1. LaNi2P2 [I4/mmm], +2% biaxial strain in the (001) plane, other dimensions held: PBEsol+DMFT electronic specific-heat coefficient γ 5.195 mJ/(mol K²) [lab value: LaNi2P2 (I4/mmm): Sommerfeld coefficient 7.4 mJ/(mol K²) (at low temperatures, from the heat capacity, on a polycrystal)]
2. amorphous Hf37La31Al25Zr7 oxynitride with 22% N: r²SCAN+rVV10 (remark: a learned potential made the glass) lattice vibrational entropy at 300 K 2.51 k_B per atom, zero-point energy (ZPE) 67.2 meV per atom
3. monoclinic Ca3Pd2Ga4 [C2/m]: DFT (r2SCAN) hull distance 36 meV per atom, cohesive energy 3.55 eV/atom, DOS at the Fermi level 0.46 per eV per atom, bare electronic specific heat coefficient γ 9.81 mJ/(mol K²), crystal density 5.24 g/cm3
4. orthorhombic K2LiAlP2 [Ibam]: DFT (r2SCAN) S_vib at 50 K 13.2 J/(mol K), S_vib at 100 K 49.8 J/(mol K), S_vib at 200 K 118.8 J/(mol K), S_vib at 298 K 169.8 J/(mol K), S_vib at 600 K 268.2 J/(mol K), S_vib at 1000 K 343.2 J/(mol K)
5. SrLa2Ir9 [R-3m]: DFT (r2SCAN) hull distance 28 meV per atom, cohesive energy 6.61 eV/atom, DOS at the Fermi level 0.77 per eV per atom, bare electronic specific heat coefficient γ 21.8 mJ/(mol K²), crystal density 15.63 g/cm3, ΔH_f (incl. SOC) -0.463 eV/atom
6. orthorhombic CaSn2Te3 [Immm]: r²SCAN+rVV10 C_v(50 K) 88.8 J/(mol K), C_v(100 K) 127.8 J/(mol K), C_v(200 K) 143.4 J/(mol K), C_v(298 K) 147.0 J/(mol K), C_v(600 K) 148.8 J/(mol K), C_v(1000 K) 149.4 J/(mol K)
7. monoclinic Zr4RuSi4 [C2/m], +3.6% shear, axes [010] and [001]: PBEsol+DMFT electronic specific-heat coefficient γ 10.287 mJ/(mol K²)
8. orthorhombic Cs2Ag2ZrTe4 [C222]: r²SCAN+rVV10 C_v(50 K) 135.0 J/(mol K), C_v(100 K) 188.1 J/(mol K), C_v(200 K) 213.3 J/(mol K), C_v(298 K) 219.6 J/(mol K), C_v(600 K) 223.2 J/(mol K), C_v(1000 K) 224.1 J/(mol K)
9. chalcopyrite CuGaSe2: DFT (r2SCAN) mean linear expansion coefficient α at 300 K 8.974 10⁻⁶/K, Grüneisen constant γ at 300 K 1.050, constant-pressure heat capacity (Cp) at 300 K 95.28 J/(mol K), S(298.15 K) 144.40 J/(mol K) [lab value: linear thermal expansion coefficient 13 10⁻⁶/K (chalcopyrite, along a)]
10. monoclinic Hf2Zr3NbN6 [C2/m]: DFT (r2SCAN) hull distance 60 meV per atom, cohesive energy 7.21 eV/atom, DOS at the Fermi level 0.31 per eV per atom, bare electronic specific heat coefficient γ 8.8 mJ/(mol K²), crystal density 9.56 g/cm3, ΔH_f (incl. SOC) -1.799 eV/atom
11. trirutile Al2TeO6: DFT (r2SCAN) S_vib at 50 K 1.8 J/(mol K), S_vib at 100 K 14.4 J/(mol K), S_vib at 200 K 58.5 J/(mol K), S_vib at 298 K 108.9 J/(mol K), S_vib at 600 K 231.3 J/(mol K), S_vib at 1000 K 337.5 J/(mol K)
12. langasite-type La3Ga5ZrO14: DFT (r2SCAN) S_vib at 50 K 41 J/(mol K), S_vib at 100 K 140 J/(mol K), S_vib at 200 K 334 J/(mol K), S_vib at 298 K 494 J/(mol K), S_vib at 600 K 842 J/(mol K), S_vib at 1000 K 1122 J/(mol K)
13. orthorhombic MgPtGe2 [Cmcm]: DFT (r2SCAN) hull distance 87 meV per atom, cohesive energy 4.19 eV/atom, DOS at the Fermi level 0.26 per eV per atom, bare electronic specific heat coefficient γ 2.48 mJ/(mol K²), crystal density 8.66 g/cm3, ΔH_f (incl. SOC) -0.391 eV/atom
14. tetragonal ordered GaP0.4As0.6 [I-4m2]: DFT (PBEsol) lowest zone-center optical phonon frequency (negative if imaginary) 56.71 cm⁻¹, mean linear expansion coefficient α at 300 K 5.046 10⁻⁶/K, Grüneisen constant γ at 300 K 0.653, constant-pressure heat capacity (Cp) at 300 K 45.54 J/(mol K), S(298.15 K) 62.10 J/(mol K)
15. hexagonal MgIn2Ga6 [P6/mmm]: DFT (r2SCAN) hull distance 107 meV per atom, cohesive energy 2.56 eV/atom, DOS at the Fermi level 0.33 per eV per atom, bare electronic specific heat coefficient γ 7.02 mJ/(mol K²), crystal density 5.79 g/cm3
16. rhombohedral ZnInGaO4 [R3m]: r²SCAN, harmonic, at constant volume harmonic heat capacity C_V at 298 K (r2SCAN) 135.8 J/(mol K)
17. Mn4Ga2CN [P-3m1]: DFT (r2SCAN) hull distance 41 meV per atom, cohesive energy 4.15 eV/atom, DOS at the Fermi level 0.25 per eV per atom, bare electronic specific heat coefficient γ 4.64 mJ/(mol K²), crystal density 6.80 g/cm3
18. orthorhombic SrYGaTe4 [Pnma]: PET-MAD, harmonic, at constant volume, on a structure that the potential relaxed and DFT didn't harmonic phonon heat capacity at 298 K calculated with a machine-learned potential 170.1 J/(mol K)
19. rhombohedral V6Fe7 [R-3m]: DFT (r2SCAN) hull distance 126 meV per atom, cohesive energy 4.66 eV/atom, DOS at the Fermi level 0.86 per eV per atom, bare electronic specific heat coefficient γ 26.3 mJ/(mol K²), crystal density 7.22 g/cm3
20. rhombohedral Sc4Ir2PdGa [R-3m]: DFT (r2SCAN) hull distance 27 meV per atom, cohesive energy 5.61 eV/atom, DOS at the Fermi level 0.52 per eV per atom, bare electronic specific heat coefficient γ 9.84 mJ/(mol K²), crystal density 8.84 g/cm3, ΔH_f (incl. SOC) -0.935 eV/atom
21. trigonal CaAl12Si4O27 [P-3]: DFT (r2SCAN) S_vib at 50 K 9 J/(mol K), S_vib at 100 K 53 J/(mol K), S_vib at 200 K 251 J/(mol K), S_vib at 298 K 480 J/(mol K), S_vib at 600 K 1060 J/(mol K), S_vib at 1000 K 1575 J/(mol K)
22. monoclinic La8Co2Ag3 [C2/m]: DFT (r2SCAN) hull distance 98 meV per atom, cohesive energy 3.86 eV/atom, DOS at the Fermi level 0.93 per eV per atom, bare electronic specific heat coefficient γ 28.5 mJ/(mol K²), crystal density 6.68 g/cm3
23. orthorhombic Nb3Mo3B4 [Amm2]: DFT (r2SCAN) hull distance 8 meV per atom, cohesive energy 6.73 eV/atom, DOS at the Fermi level 0.35 per eV per atom, bare electronic specific heat coefficient γ 8.3 mJ/(mol K²), crystal density 8.44 g/cm3
24. monoclinic CsCu2ICl2 [P21/m]: r²SCAN+rVV10 C_v(50 K) 79.8 J/(mol K), C_v(100 K) 118.8 J/(mol K), C_v(200 K) 140.4 J/(mol K), C_v(298 K) 145.2 J/(mol K), C_v(600 K) 148.8 J/(mol K), C_v(1000 K) 149.4 J/(mol K)
25. Sc5C [R-3m]: DFT (r2SCAN) hull distance 38 meV per atom, cohesive energy 4.88 eV/atom, DOS at the Fermi level 0.72 per eV per atom, bare electronic specific heat coefficient γ 10.14 mJ/(mol K²), crystal density 3.02 g/cm3
26. Mg4Rh7Ge6 [Im-3m]: DFT (r2SCAN) hull distance 15 meV per atom, cohesive energy 4.60 eV/atom, DOS at the Fermi level 0.42 per eV per atom, bare electronic specific heat coefficient γ 16.7 mJ/(mol K²), crystal density 7.91 g/cm3
27. trigonal Ni5Co2SiGe3 [P3m1]: PBEsol+DMFT electronic specific-heat coefficient γ 18.12 mJ/(mol K²)
28. MgBeSn2P4 [I-4]: r²SCAN, harmonic edge wavenumber ratio ν_high/ν_low for the first gap in the r2SCAN lattice vibration spectrum (1 in the absence of a gap) 1.03, phonon zero-point energy computed with the r2SCAN functional 49.2 meV per atom, vibrational contribution to the entropy at 298 K using the r²SCAN functional 201.6 J/(mol K)
29. tetragonal TiAuAg2 [I4/mmm], fixed ScAuAg2 cell: PBEsol+DMFT electronic specific-heat coefficient γ 19.884 mJ/(mol K²)
30. orthorhombic BaAl4O7 [Pnma]: DFT (r2SCAN) C_v(50 K) 38 J/(mol K), C_v(100 K) 83 J/(mol K), C_v(200 K) 152 J/(mol K), C_v(298 K) 200 J/(mol K), C_v(600 K) 264 J/(mol K), C_v(1000 K) 286 J/(mol K)
31. orthorhombic TaMoRhPt [Pmmm]: PBEsol+DMFT electronic specific-heat coefficient γ 5.648 mJ/(mol K²)
32. tetragonal Y2NiIn [P4/mmm]: DFT (r2SCAN) hull distance 65 meV per atom, cohesive energy 4.29 eV/atom, DOS at the Fermi level 0.52 per eV per atom, bare electronic specific heat coefficient γ 4.96 mJ/(mol K²), crystal density 6.39 g/cm3